[measured] Er2Pt2O7 (cubic pyrochlore, Fd-3m, 88 atoms per cell, powder, 300 K, X-ray diffraction): unit-cell volume = 1040 Å³, or 11.81 Å³ per atom
[measured] Ti3Ge (Fe3P type, I-4, 32 atoms per cell): unit-cell volume = 544.2 Å³, or 17.01 Å³ per atom
[measured] Zn7Sb2O12 (Cmme, Z = 8, 293 K, diffraction): unit-cell volume = 1915 Å³, or 11.40 Å³ per atom
[measured] PrSn3 (Pm-3m, 4 atoms per cell): unit-cell volume = 104.9 Å³, or 26.22 Å³ per atom
[measured] CaFeTi2O6 (P42/nmc, Z = 4, diffraction): unit-cell volume = 426.7 Å³, or 10.67 Å³ per atom
[measured] ZnO (wurtzite, P63mc, 4 atoms per cell, 298 K, natural zincite): unit-cell volume = 47.61 Å³, or 11.90 Å³ per atom
[measured] H8OsC6N4Cl4 (P-1, Z = 1, 100 K, diffraction): unit-cell volume = 286.4 Å³, or 12.45 Å³ per atom
[measured] SiO2 (β-cristobalite, I-42d, 12 atoms per cell): unit-cell volume = 184.3 Å³, or 15.36 Å³ per atom